CGe2Si7 (R3m) was studied in HSE06 (remark: doubtful: it includes the strain energy of another functional's geometry), where its ΔH$_f$ equals 0.27 eV per atom.
Hf$_2$ZrNi$_4$As$_4$ (I$\bar{4}$2m, No. 121) was studied in HSE06, where its volume per atom equals 17.1 Å³/atom.
Zr$_4$O$_5$N$_2$ (Cc, No. 9) (temperature: 300) was studied in Boltzmann equation in PET-MAD, on a structure that the potential relaxed and DFT didn't, where its orientationally averaged κ$_{ph}$ at T = 300 K from the BTE with MLIP force constants equals 3.99 W/m·K, its lattice contribution to the thermal conductivity at 300 K, maximum over all directions (Boltzmann transport, machine-learnt potential) equals 4.45 W/m·K, its lattice thermal conductivity along the least conductive direction at 300 K (BTE, machine-learned potential) equals 3.52 W/m·K, its max/min LTC anisotropy at 300 K (MLIP-BTE) equals 1.26, its mean lattice contribution to the thermal conductivity at 300 K with all elements monoisotopic (Boltzmann equation, machine-learnt potential) equals 4.00 W/m·K and its MLIP-predicted mean relative line width of the phonon modes at 300 K from the Peierls-Boltzmann equation equals 2.96 %.
alpha-arsenic telluride (temperature: 300, bands: hse06, carriers: holes, doping: 19) was studied in phonons at Γ and the response to a field (r2SCAN+rVV10), where its static relative permittivity supplied to AMSET equals 90.3 and its effective polar phonon energy equals 16 meV.
Tl$_3$BiS$_3$ (P2$_1$/m, No. 11) was studied in r2SCAN+rVV10 shifted to the HSE06 gap, where its theoretical offset of the absorption onset above the band gap equals 0.23 eV, its direct absorption onset at α = 10 μm⁻¹ equals 2.23 eV, its direct-transition absorption coefficient α(589 nm) equals 6.5 per μm and its ideal solar cell efficiency for a 0.5 μm thick absorber with direct absorption only equals 26.1 %.
Mn3Pd4 (C2/m) was studied in BEEF-vdW (remark: not the ground state), where its magnetic moment per atom equals 1.92 μB/atom.
Within r2SCAN shifted to the HSE06 gap, K3NaPd2F9 (P-3m1) is found to have a long-wavelength refractive index of 2.19, an electronic dielectric constant of 4.78, a long-wavelength Δn of 0.866, a birefringence value (Δn) at λ = 589 nm of 2.814 and a direct absorption onset at α = 1 μm⁻¹ of 1.34 eV.
Free holes in C$_8$H$_4$N$_4$O$_2$Pb (C222$_1$, No. 20) was studied in r2SCAN + SOC, where its thermopower at 900 K for a doping level of 1e+18 cm⁻³ equals 778 μV/K, its thermopower at 900 K for a doping level of 1e+19 cm⁻³ equals 580 μV/K, its thermopower at 900 K for a doping level of 1e+20 cm⁻³ equals 381 μV/K and its thermopower at 900 K for a doping level of 1e+21 cm⁻³ equals 179 μV/K.
Within r2SCAN, Cd$_5$SeTe$_4$ (Imm2, No. 44) is found to have a volume per atom of 33.9 Å³/atom.
The (001) surface plane of K$_2$CdCr$_2$O$_8$·2H$_2$O (P$\bar{1}$, No. 2) (top layer H, then 2 O, from the bulk band edges) was studied in r2SCAN, where its conduction band minimum below the vacuum level equals 4.35 eV.
Within HSE06, AuPCl$_4$ (P2$_1$/c, No. 14) is found to have a theoretical E$_g$^dir of 3.06 eV, a theoretical energy gap including spin-orbit interaction of 2.85 eV and a theoretical smallest same-k valence-to-conduction gap with SOC of 2.92 eV.
Within r2SCAN, Dy$_2$Mn$_3$Co$_7$ (P$\bar{3}$m1, No. 164) is found to have a volume per atom of 14.2 Å³/atom.
Within r2SCAN, Ir4SiP (P4/mmm) is found to have a Re(ε) at 633 nm of -7.5 and an absorptive part ε$_2$ of the complex permittivity for 633 nm light of 4.4.
Within r2SCAN, Hf$_2$Ir$_2$CoNiAl$_2$ (P$\bar{4}$m2, No. 115) (uniaxial [100] strain of -2%) is found to have a magnetic moment per atom of 0.15 μB/atom.
cubic RbSrCl3 (Pm-3m) was studied in r2SCAN+rVV10, where its electron occupation of the 4p subshell per rubidium atom equals 6.0, its normalized first moment of the occupied Rb 4p projected density of states about the VBM equals -9.10 eV, its electron occupation of the 3p subshell per chlorine atom equals 5.8 and its normalized first moment of the occupied Cl 3p projected density of states about the VBM equals -0.79 eV.
CsBiTeO$_6$ (P312, No. 149) was studied in HSE06, where its theoretical bandgap energy equals 3.02 eV.
Y2CoNi3As4 (P-4m2) was studied in r2SCAN, where its electronic DOS at the Fermi energy equals 0.24 per eV per atom.
Within HSE06, TlNpVCl$_6$ (P$\bar{3}$1c, No. 163) is found to have a theoretical E$_g$^dir of 3.72 eV.
zirconium sulfate (Zr(SO$_4$)$_2$) (Pnma, No. 62) (pH: 7) was studied in a Pourbaix diagram (r2SCAN, with tabulated energies of ions and oxides), where its energy above the Pourbaix hull at pH = 7 and E = 1.23 V equals 0.24 eV per atom, its proportion of atoms other than O and H forming aqueous or gaseous species at 1.23 V and pH 7 equals 67 % and its PBR based on oxygen-containing solid products (pH 7, 1.23 V) equals 0.3.
Within r2SCAN+U+rVV10, ZnNiSb$_2$O$_5$ (P$\bar{1}$, No. 2) is found to have a decomposition energy (negative if stable) of 67 meV atom⁻¹.
Sr$_3$Y$_3$ScTe$_8$ (R$\bar{3}$m, No. 166) was studied in r2SCAN+rVV10, where its lightness in the CIE L*a*b* color space equals 54, its a* equals -4, its b* value equals -11 and its CIE 1976 a,b chroma equals 11.
Within r2SCAN+rVV10, RaYAgS3 (C2/m) is found to have a main component V$_{zz}$ of the EFG tensor at Ag of -5.14 ×10²¹ V/m², an asymmetry parameter of the electric field gradient at Ag of 0.47, a main component V$_{zz}$ of the EFG tensor at Ra of -10.9 ×10²¹ V/m², an asymmetry parameter of the electric field gradient at Ra of 0.30, a main component V$_{zz}$ of the EFG tensor at Y of -2.66 ×10²¹ V/m² and an asymmetry parameter of the electric field gradient at Y of 0.45.
BaGa4Se7 (Pc) was studied in HSE06, where its theoretical bandgap energy equals 2.61 eV. Experiment gives it a band gap of 2.91 eV (80 K).
The (100) surface of CsRbBr2F2 (I4mm) (8.3 Å film) was studied in HSE06, where its theoretical bandgap energy equals 3.07 eV.